Simulation summary

Calculations on the orthorhombic lithium indium diselenide (0 1 0) surface (thickness t = 17.1 Å) with PBE0@PBE yield a computed band-gap energy of 3.3 eV. As measured, bulk LiInSe2 (Pna21) has a band gap of 2.83 eV (300 K, UV-vis-NIR transmission).
With r2SCAN, we obtain for Lu(BF4)F2 (space group Pbca) a computed band-gap energy of 8.0 eV.
With r2SCAN, we obtain for rhombohedral Cu₂ReO₃C₃N₃ (space group R3) a computed band-gap energy of 0.7 eV.
With HSE06, we obtain for hexagonal BiHgCs (space group P6̄m2) a computed band-gap energy of 0.0 eV.
With LDA, we obtain for L12 SnPt₃ (+2% biaxial strain parallel to (001), zero out-of-plane strain) a computed band-gap energy of 0.0 eV.
Calculations on BeNi (space group Pm-3m) with MS2 yield a computed band-gap energy of 0.0 eV.
Calculations on monoclinic GaIn₂N₃ (space group Cm) (uniaxial strain ∥ [001]: -1.2%) with r2SCAN+D4 yield a computed band-gap energy of 0.4 eV.
With HSE06, we obtain for TiSnSe3 (space group Pnma) a computed band-gap energy of 0.6 eV.